Q: What does DFT (r2SCAN) give for tetragonal Ca$_5$Zn$_2$Sb (I4/mcm)?
A: The DOS(E$_F$) (with SOC) is 0.65 per eV per atom.

Task: estimate the DFT (r2SCAN) result for CaBe2Ge2-type HoIr$_2$Si$_2$.
Answer: hyperbolic bandwidth 0.00 eV and mean imaginary dielectric constant ε₂ due to interband transitions at wavelengths of 800 to 2500 nm 31

Q: What does PET-OMAD-S (machine-learned potential) give for Ag₂BeGeTe₃Se (P1) (under biaxial strain of +3% in the (001) plane, other dimensions fixed)?
A: The lowest zone-centre optic mode frequency (negative when imaginary) is 34.93 cm⁻¹.

Task: estimate the r2SCAN+rVV10 result for La4PtTe3 (Cmmm).
Answer: elastic constant C$_{11}$ 90.8 GPa, elastic constant C$_{12}$ 24.5 GPa, elastic constant C$_{13}$ 61.6 GPa, elastic constant C$_{22}$ 120 GPa, elastic constant C$_{23}$ 22.6 GPa and elastic constant C$_{33}$ 99.5 GPa

Task: estimate the PET-MAD-S 1.6+D3(BJ) (machine-learned potential) result for orthorhombic Ag$_2$In$_4$BiSbTe$_4$ (C222).
Answer: formation enthalpy -0.3 eV/atom

Task: estimate the DFT (r2SCAN) result for 27R-SiC (R3m).
Answer: V/N 10 A^3/atom
When it is measured, the volume is 10.34 Å³/atom (27-layer polytype, diffraction).

Task: estimate the DFT (r2SCAN) result for rhombohedral Ge$_4$S$_2$SeTe (R3m).
Answer: formation enthalpy -0.1 eV/atom

Task: estimate the r2SCAN+U result for Pr3Mn2Sb3O14 (R-3m).
Answer: formation enthalpy -2.6 eV/atom

Task: estimate the hybrid DFT (HSE06) result for tetragonal LaLuAl$_2$O$_6$ (P4/mmm) (at 3 GPa).
Answer: volumetric change -1.344 %

Q: What does DFT (r2SCAN) give for Hf2Zn3Al (P63/mmc)?
A: The real part of the dielectric function at 633 nm is 0.17 and the imaginary permittivity ε″ at 633 nm is 18.

Q: What does HISS give for tetragonal Ca$_2$Ru$_2$BC (P4mm)?
A: The calculated bandgap is 0.0 eV.

Q: What does r2SCAN+rVV10 give for ScIBr2 (C2/m)?
A: The hole effective mass along a direction 7° from [101] is 0.87 m₀, the m$_h$* along b is 1.5 m₀ and the hole effective mass along a direction 6° from [10$\bar{1}$] is 2.7 m₀.